We ran r2SCAN shifted to the HSE06 gap on Ca2BiZnO5 [Cmc21] and found that its theoretical absorption edge offset above E_g is 0.35 eV, its direct absorption onset at α = 10 μm⁻¹ is 1.28 eV, its α_direct at λ = 589 nm is 0.25 per μm and its ideal solar cell efficiency for a 0.5 μm thick absorber with direct absorption only is 16.8 %.
When CaMg2WN4 [Pmn21] is calculated with r2SCAN, the optical permittivity ε_opt is 4.64, the lowest zone-centre optical mode frequency is 113 cm⁻¹ and the maximum phonon frequency ω_max at Γ (with NAC) is 931 cm⁻¹.
When FeAlTeO6 [P-31c] (at 300 K) is calculated with r2SCAN+U, the cubic force at classical thermal amplitudes (% of harmonic) is 12, the four-phonon share of heat-carrying phonon scattering in per cent is 3 and the Wigner coherence term as a percentage of total κ_L is 3.
We ran HSE06 on NASICON-type CsHf2(PO4)3 and found that its theoretical minimum direct energy gap is 7.12 eV, its theoretical E_g^SOC is 7.08 eV and its theoretical direct gap E_g,dir with spin-orbit coupling included is 7.08 eV.
When Au3InSn3 [R-3] is calculated with r2SCAN, the ε′(633 nm) is -21 and the ε_2 at 633 nm is 22.
We ran r2SCAN on V3Ni5Sb5 [C2] and found that its effective mass of holes in the b direction is 0.85 m0, its m_h* (14° from c) is 1.5 m0 and its effective hole mass along a direction tilted 14° from the normal to the b–c plane is 7.0 m0.
When CaLa2Te4 [I-42d] is calculated with r2SCAN+rVV10, the maximum directional lattice thermal conductivity at room temperature from the Boltzmann transport equation with r2SCAN is 1.01 W m-1 K-1.
We ran r2SCAN on Ga7S10 [R32] and found that its wavenumber shift per unit pressure of the highest-lying mode is 8.5 cm-1/GPa, its Grueneisen coefficient of the highest-lying vibrational mode is 0.55, its minimum mode Grüneisen parameter γ_min (ω ≥ 50 cm-1) is 0.09 and its elastic bulk modulus is 27 GPa.
When RuOs2O6 [Pnnm] is calculated with r2SCAN, the incompressibility is 284 GPa.
We ran r2SCAN on Mg6PtAg [R-3m] and found that its mean Bader atomic volume of magnesium is 7.5 Å^3, its mean Bader atomic volume of platinum is 54.5 Å^3 and its mean Bader atomic volume of silver is 47.6 Å^3.
When cubic KTaO3 is calculated with PBEsol, the mean atomic volume is 12.7 A^3/atom. Experimentally, KTaO3 (Pm-3m) has a volume of 12.69 Å³/atom (298 K, diffraction).
We ran r2SCAN+rVV10 on C4H10Sb [P-1] and found that its mean Bader atomic volume of carbon is 10.4 Å^3, its mean Bader atomic volume of antimony is 30.8 Å^3 and its mean Bader atomic volume of hydrogen is 7.1 Å^3.
When Ag2TiF6 [P-31m] is calculated with PBEsol, the minimum optical phonon frequency ω_min at the Γ point (imaginary modes negative) is 23.93 cm⁻¹, the direction-averaged optical dielectric constant is 3.444, the static refractive index n(0) averaged over directions is 1.856 and the birefringence Δn (n_e − n_o) is 0.022.
We ran r2SCAN on Sc3ZrO6 [P21/m] and found that its Drude plasma frequency is 1.95 eV, its Fermi velocity v_F (rms) is 5.18 ×10⁵ m/s, its bulk resistivity × electron mean free path is 66.6 ×10⁻¹⁶ Ω m², its smallest intraband plasma frequency is 0.53 eV, its maximum plasma energy ħω_p is 3.28 eV and its best-axis ρλ is 23.6 ×10⁻¹⁶ Ω m².
When Pt2SeS [P-4m2] is calculated with r2SCAN, the position of the strongest infrared absorption band is 100 cm⁻¹, the intensity of the strongest IR band is 58.4 km/mol, the total infrared absorption intensity is 116 km/mol and the highest polar LO phonon frequency is 428 cm⁻¹.
We ran r2SCAN on LaRh5Sb2 [Immm] and found that its unscreened Drude ħω_p is 3.58 eV, its lowest principal unscreened plasma frequency is 3.23 eV, its ħω of the lowest plasmon is 13.77 eV, its −ε_1/ε_2 at 633 nm is 0.17, its opaque-surface solar absorptance α_sol is 40 % and its visible transmittance T_vis at a film thickness of 10 nm is 22 %.
We ran PBEsol on RbCdIrBr4Cl2 [C2] and found that its effective mass of electrons is 2.41 m0.
We ran r2SCAN+rVV10 on C16H15BrN2S2 [P-1] and found that its energy above the convex hull is 220 meV/atom, its crystal binding energy relative to isolated atoms is 4.88 eV/atom and its crystal density is 1.71 g cm⁻³.
When Mg2Ga2Al [P4/mbm] is calculated with r2SCAN, the mean atomic volume is 18.9 A^3/atom.
When the ReB2/AlAs(001) metal-semiconductor junction is calculated with r2SCAN with HSE06 band edges (remark: this method failed its lab check), the n-SBH is 1.11 eV and the p-SBH is 0.88 eV.
When La8CoRh2Cu [P2/m] is calculated with r2SCAN, the mean Bader atomic volume of lanthanum is 30.3 Å^3, the mean Bader atomic volume of cobalt is 29.2 Å^3, the mean Bader atomic volume of rhodium is 35.3 Å^3 and the mean Bader atomic volume of copper is 34.4 Å^3.
We ran r2SCAN with HSE06 band edges on a substitutional Y impurity at the Hf site (YHf) in HfO2 [Pca21] and found that its no-phonon line energy for electron trapping by the defect in charge state 0 is 5.28 eV, its Franck–Condon shift for electron capture at charge 0 is 1.11 eV, its avg. phonon energy (e⁻ capture at q = 0) is 52 meV, its lower-bound estimate of the Huang–Rhys parameter S for electron trapping in charge state 0 is 21.2, its classical electron capture barrier for charge state 0 is 3.92 eV and its photoluminescence peak energy for radiative recombination of a conduction-band electron with the defect in charge state 0 is 4.17 eV.
When sulvanite-type Cu3TaTe4 is calculated with r2SCAN+rVV10, the root-mean-square displacement of Cu along one axis at 298 K is 0.116 Å, the root-mean-square displacement of Ta along one axis at 298 K is 0.084 Å and the root-mean-square displacement of Te along one axis at 298 K is 0.101 Å.
When SiSe2 [P21/c] is calculated with r2SCAN+rVV10, the maximum directional lattice thermal conductivity at room temperature from the Boltzmann transport equation with r2SCAN is 1.73 W m-1 K-1.